DFT-LDA predicts that SrMg₂H₆ (space group #162) (ε_biax = -2.25% in the (112̄0) plane, all other strains zero) has a strain energy of 3.728 meV/atom and a mean biaxial stress (tension positive) of -2.246 GPa.

r²SCAN predicts that YRhAu₂ (space group #119) has a CIE 1976 lightness of 79, an a* (CIELAB colour) of 1, a colour coordinate b* of 1 and a C* value in CIELAB color space of 2.

r²SCAN gives Sr2Ca2In2N (space group I41/amd) a (ρλ)_max (worst transport axis) of 102 ×10⁻¹⁶ Ω m².

r²SCAN with HSE06 band edges gives crystalline Ti3WN4 on amorphous ZrO2 with 7 O/nm² between them (remark: a learned potential made the glass; doubtful) a φBp of 2.875 eV.

r²SCAN predicts that YRhGe3 (space group P2/m) has a nearest-neighbour bond length d(Rh–Ge) of 2.38 Å and a nearest-neighbour bond length d(Y–Ge) of 3.14 Å.

r²SCAN predicts that Ti₃Zn₃N (space group #227) (remark: the magnetic order is undecided) has a total magnetic moment per atom of 0.00 μB/atom.

a fit to the RPA's screening (on r²SCAN's bands) predicts that CuZn₂AlSe₄ (space group #121) has a range-separation parameter of 1.22 Å⁻¹.

PBEsol+DMFT gives TiPt₂S₆ (space group #148) a maximum long-time d-shell magnetic moment in the paramagnetic phase of 0.000 μB and a largest instantaneous d-electron local moment of 1.405 μB.

GGA-PBEsol gives BaSrZrTaO₆ (space group #216) a mean atomic volume of 13.8 Å³/atom.

r²SCAN gives Ti₄SiC₂ (space group #63) a mean atomic volume of 12.7 Å³/atom.

r²SCAN predicts that a (112̄0)-oriented surface of Na₃AgS₂ (space group #167) has an E_surf of 0.34 J m⁻².

r²SCAN+U gives Rb₃K₃PuI₈ (space group #166) a principal EFG component Vzz at the Rb site of -1.32 ×10²¹ V/m², a ηQ(Rb) of 0.75, an unsigned quadrupole coupling constant (QCC) of Rb of 4.25 MHz, a highest NQR transition frequency for Rb of 2.32 MHz, a principal EFG component Vzz at the K site of 0.44 ×10²¹ V/m² and a ηQ(K) of 0.54.

r²SCAN+rVV10 with HSE06 band edges gives interstitial Se in PtTeSe₄ (space group #12) (growth conditions giving the lowest defect formation energy) (remark: further charges may be stable) a midgap formation energy of 0.94 eV.

HSE06+SOC predicts that electrons in MgIn2O4 (space group P4122) has a max. power factor/τ (T = 600 K) of 5.8 ×10¹⁰ W/(m K² s) and a max. power factor/τ (T = 900 K) of 11 ×10¹⁰ W/(m K² s).

r²SCAN predicts that a (001)-oriented surface of BaFe₂P₂ (space group #139) (outermost layer half a layer of Ba, subsurface P) has a mean of the two principal surface stresses (tension positive) of 0.6 N/m.

r²SCAN with HSE06 band edges predicts that Co on Mg's site in Mg2OSe (space group Pmmn) (site 2a at 0.25 0.25 0.17, in the growth that favours it most) has a ΔEf(q = +1) with the Fermi energy at the VBM of 0.15 eV, a ΔEf(q = 0) with the Fermi energy at the VBM of 0.61 eV, a ΔEf(q = -1) with the Fermi energy at the VBM of 2.75 eV, a ΔEf(q = -2) with the Fermi energy at the VBM of 6.60 eV and a ΔEf(q = -3) with the Fermi energy at the VBM of 10.83 eV.

r²SCAN+SOC predicts that the (110) surface of TiPdZnAl (space group F-43m) (8.7 Å film) has an E_vac − EF of 4.55 eV.

r²SCAN+rVV10 gives La₂Br₅ (space group #11) a K0 of 29 GPa.

r²SCAN+rVV10 gives a-Si₃₃.₆Sr₇.₉O₂₅.₁N₃₃.₃ (remark: a learned potential made the glass) a mass density of 3.142 g/cm3, an elastic modulus of 125.017 GPa, a mean coordination of the cations of 4.552, an average bond distance of 1.991 Å and a ΔEf of -1.930 eV atom⁻¹.

r²SCAN with HSE06 band edges gives the MoTa/a-ZrO₂ interface (remark: a learned potential made the glass; doubtful) a φBp of 3.963 eV.

optB88-vdW gives ZnSe (space group #136) a mean atomic volume of 25.2 Å³/atom. Measurements on ZnSe (F-43m) find a volume of 22.76 Å³/atom (diffraction).

GFN1-xTB (tight binding) predicts that Pb₄GeTe₅ (space group #139) (remark: without LO-TO splitting) has an ω_max(Γ) of 170 1/cm.

r²SCAN+rVV10 gives Nb2CSe2 (space group R-3m) a (ρλ)_max (worst transport axis) of 175 ×10⁻¹⁶ Ω m².

HSE predicts that a substitutional C impurity at the O site in Ba₃(VO)₂(PO₄)₄ (space group #2) (Wyck. 2i, x/a = 0.05, y/b = 0.48, z/c = 0.13) (remark: further charges may be stable) has a triple donor level (3+/2+) above Ev of 1.00 eV, a triple donor level (3+/2+) below Ec of 2.22 eV, a double donor level (2+/+) above Ev of 1.65 eV and a double donor level (2+/+) below Ec of 1.57 eV.